{"formula": "tetragonal EuAgSF", "sg": "P4/nmm", "xc": "HSE06", "lowest optical-branch frequency at the BZ center (negative for an imaginary mode) [cm-1]": 38.46}
{"formula": "tetragonal MnPdPtIn", "sg": "I4̄m2", "xc": "r2SCAN", "maximum spin moment within an atomic sphere [Bohr magnetons]": 4.20}
{"formula": "cubic SrZrO₃(110) covered by CuAlTe₂(110)", "xc": "r2SCAN+rVV10", "ideal work of separation [J/m²]": 1.41, "d_min (film–substrate) [Å]": 1.76, "interface dipole [eV]": 1.40}
{"formula": "hexagonal Hf₄GaC₂As", "sg": "P6̄m2", "xc": "r2SCAN", "N(E_F) [per eV per atom]": 0.38}
{"formula": "monoclinic Np₂SnCl₈", "sg": "C2/m", "xc": "r2SCAN+rVV10", "in-plane m_e* [m₀]": 6.1, "electron density-of-states effective mass [m₀]": 5.3, "conduction-band effective DOS at 300 K [cm^-3]": 3.1e+20, "spacing of the two lowest conduction bands in the spin channel of the CBM [eV]": 0.01, "absolute energy difference between the majority- and minority-spin conduction band edges [eV]": 0.32, "effective mass of holes [m₀]": 8.8}
{"formula": "monoclinic C₈H₁₂Ag₂FeN₄O₂S₂", "sg": "P2₁/c", "xc": "r2SCAN+rVV10", "effective mass m_n* for electrons 12° away from the c axis [m₀]": 0.45, "electron effective mass at 12° from the normal to the bc plane [m₀]": 0.84, "electron effective mass m_e* along the b direction [m₀]": 0.98}
{"formula": "hexagonal NaHg₂O₂I", "sg": "P6₂22", "xc": "r2SCAN", "ΔH_f [eV atom⁻¹]": -0.82}
{"formula": "AlN (aluminum nitride)", "case": "N-site vacancy", "xc": "PBE0", "(3+/2+) triple donor level above the valence band [eV]": 1.19, "(2+/+) double donor level above the valence band [eV]": 1.30, "(+/0) donor level above the valence band [eV]": 4.62, "acceptor ionization energy (0/-) [eV]": 5.16, "(-/2-) double acceptor level above the valence band [eV]": 5.76}
{"formula": "tetragonal C₂HgN₂", "sg": "I4̄2d", "experiment": "a = 9.71, c = 8.94 Å (F1_1 type), density = 3.996 g/cm³", "xc": "r2SCAN+D3(BJ)", "unit cell dimension a [Å]": 9.588, "lattice parameter c [Å]": 8.715, "D_calc [g/cm³]": 4.189, "average nearest-neighbor distance [Å]": 1.330, "d_min(Hg–first shell) [Å]": 2.029, "maximum distance from Hg to its first-shell neighbors [Å]": 2.029}
{"formula": "rhombohedral Ba₆RhAgAu₂", "sg": "R3", "xc": "r2SCAN", "elastic modulus c11 [GPa]": 29.2, "elastic modulus c12 [GPa]": 14.4, "elastic modulus c13 [GPa]": 13.3, "elastic modulus c33 [GPa]": 26.9, "elastic modulus c44 [GPa]": 10.9, "elastic modulus c14 [GPa]": -0.8}
{"formula": "tetragonal Li₂HgBr₄", "sg": "I4̄2m", "case": "P = 1.5 GPa", "xc": "r2SCAN", "remark": "without LO-TO splitting", "highest-frequency Γ mode without LO–TO splitting [cm-1]": 351}
{"formula": "cubic ZrTiZn₄", "sg": "F4̄3m", "xc": "r2SCAN", "relative change in magnetic moment per unit volumetric strain, (dM/M)/(dV/V)": 0.33, "bulk modulus under hydrostatic loading [GPa]": 115}
{"formula": "monoclinic Tl₂UPuSe₄", "sg": "P2/m", "xc": "r2SCAN+rVV10", "hole effective mass along the b axis [m₀]": 4.2, "hole effective mass at 5° from the normal to the bc plane [m₀]": 6.0, "m_h* (5° from c) [m₀]": 19}
{"formula": "triclinic Mn₃O₄F₂", "sg": "P1", "xc": "HSE06", "largest absolute integrated magnetization in any Mn atomic sphere [Bohr magnetons]": 3.33, "largest absolute integrated magnetization in any O atomic sphere [Bohr magnetons]": 0.12}
{"formula": "orthorhombic ZrSnGe₂O₈", "sg": "Imm2", "xc": "r2SCAN", "lowest optical-branch frequency at the BZ center (negative for an imaginary mode) [cm-1]": 44.81}
{"formula": "open-framework silicon (Si24)", "case": "[001] axis strained uniaxially by +0.8%", "experiment": "unstrained Si (Cmcm): smallest direct gap = 1.51 eV (single crystal, optical absorption)", "xc": "r2SCANh", "theoretical lowest direct band-gap energy E_dir [eV]": 1.233}
{"formula": "triclinic Cu₂MnBr₈", "sg": "P1̄", "xc": "r2SCAN+U+rVV10", "m_e* (10° from [101̄]) [m₀]": 2.1, "m_e* (15° from [11̄1]) [m₀]": 2.3, "m_e* at 13° from b [m₀]": 12}
{"formula": "hexagonal Ba₂Mg₂Sb₂O", "sg": "P6₃/mmc", "xc": "r2SCAN", "lowest optical-branch frequency at the BZ center (negative for an imaginary mode) [cm-1]": 36.45, "mean phonon thermal conductivity κ_ph at a temperature of 300 K [W/(m K)]": 3.480, "phonon thermal conductivity perpendicular to the c-axis at 300 K [W/(m K)]": 3.815, "lattice thermal conductivity parallel to c (300 K) [W/(m K)]": 2.810, "directionally averaged lattice thermal conductivity at 300 K without isotope scattering [W/(m K)]": 3.532}
{"formula": "orthorhombic TaCu₂Pd", "sg": "Pmmn", "xc": "EAM (force field)", "G_VRH [GPa]": 38.30, "aggregate Young's modulus Y (VRH) [GPa]": 107.2, "maximum phonon frequency at Γ (simulation cell) [cm-1]": 240.4, "VRH Poisson's ratio": 0.399, "polycrystalline P-wave velocity [km/s]": 4.267, "polycrystalline transverse sound velocity [km/s]": 1.751}
{"formula": "PbTiS2", "sg": "R-3m", "xc": "r2SCAN", "local magnetic moment on Ti [Bohr magnetons]": 0.35}
{"formula": "orthorhombic Ca₂MgIr₂", "sg": "Immm", "xc": "r2SCAN", "average on-site plus induced spin moment μ_s per Ir [Bohr magnetons]": 0.26}
{"formula": "tetragonal LiCuO₂", "sg": "I4₁/amd", "xc": "r2SCAN+U, Reuss's bound at 300 K", "B_Reuss at 300 K at the r2SCAN+U level [GPa]": 122.6}
{"formula": "monoclinic Ca₃Sn₂Si₄O₁₄", "sg": "C2/c", "xc": "r2SCAN", "electron band mass [m₀]": 1.70}
{"formula": "tetragonal ZnGa₂GeN₄", "sg": "I4̄2m", "case": "C on the N site", "xc": "r2SCAN with HSE06 band edges", "spectral width of the emission at T = 300 K (e⁻ capture, initial q = 0) [eV]": 0.46}